DFT results

Task: estimate the PBE result for Pd2MnSn (Fm-3m).
Answer: spin magnetic moment μS on the manganese atom 3.96 μB
In the lab, it shows an ordered moment of 4.2 μB (for Mn).

Task: estimate the revPBE result for MnWO4 (P2/c).
Answer: spin magnetic moment μS on the manganese atom 4.04 μB
As measured, MnWO4 (P2/c) has an ordered moment of 4.5 μB (wolframite, monoclinic P2/c, for Mn, 9 K, neutron diffraction).

Task: estimate the PBE result for Pb2MnO4 (P-421c).
Answer: spin magnetic moment μS on the manganese atom 2.36 μB

Task: estimate the LAK result for chalcopyrite MnGeP2.
Answer: spin magnetic moment μS on the manganese atom 4.11 μB